hexagonal molybdenum diselenide (space group P-6m2) by revPBE0 -> computed minimum vertical band gap 2.674 eV; vs lab value: MoSe2 (P63/mmc): smallest direct gap = 1.47 eV (single crystal, optical absorption)
monoclinic AgCuGeSe3 (space group Cc), H in an interstitial position, growth conditions most conducive to defect formation by r2SCAN with HSE06 band edges (remark: further charges may be stable) -> energy of formation for net charge +1 with the electron chemical potential at the VBM 0.92 eV, energy of formation for net charge -1 with the electron chemical potential at the VBM 2.40 eV
monoclinic Ba6IrRh (space group C2/m) by r2SCAN+rVV10 (remark: metallic, and in good metals electrons carry most of the heat) -> B/G 1.57, speed of longitudinal sound waves 2.23 km/s, speed of sound (transverse waves) 1.31 km/s, average sound velocity 1.45 km/s, Debye temperature 120 K, lower limit of lattice thermal conductivity 0.21 W/(m·K)
orthorhombic PRuTi (space group Pnma), 99Ru Mössbauer effect by r²SCAN -> Ru isomer shift δ (vs. Ru metal) -0.30 mm/s, quadrupole coupling eQV_zz at the Ru site 0.26 mm/s, zz component of the Ru electric-field-gradient tensor in its principal axis system 3.30 ×10²¹ V/m², Ru-site field-gradient asymmetry parameter 0.11
monoclinic AsAuGe (space group C2), H in an interstitial position, growth conditions most conducive to defect formation by r2SCAN with HSE06 band edges -> energy of formation for net charge +1 with the electron chemical potential at the VBM 1.28 eV, energy of formation for net charge 0 with the electron chemical potential at the VBM 1.73 eV, energy of formation for net charge -1 with the electron chemical potential at the VBM 2.83 eV
double perovskite Ca2FeO6Re by r2SCAN+U -> mean Bader charge on calcium atoms 1.61 e, mean Bader charge on iron atoms 1.54 e, mean Bader charge on rhenium atoms 2.79 e, mean Bader charge on oxygen atoms -1.26 e
monoclinic zirconia (space group P2_1/c), C substitutional on O next to a C substitutional on O by HSE (remark: C_O–C_O(+6) may not be converged; a level of C_O–C_O may be missing) -> spin magnetic moment in the +6 charge state 0 μB
orthorhombic AgIn2Mg5 (space group Imm2) by r²SCAN -> ε2^inter(0.5 eV) 121, ε2^inter(0.75 eV) 91, ε2^inter(1 eV) 73, ε2^inter(1.25 eV) 53, ε2^inter(1.5 eV) 38, ε2^inter(2 eV) 17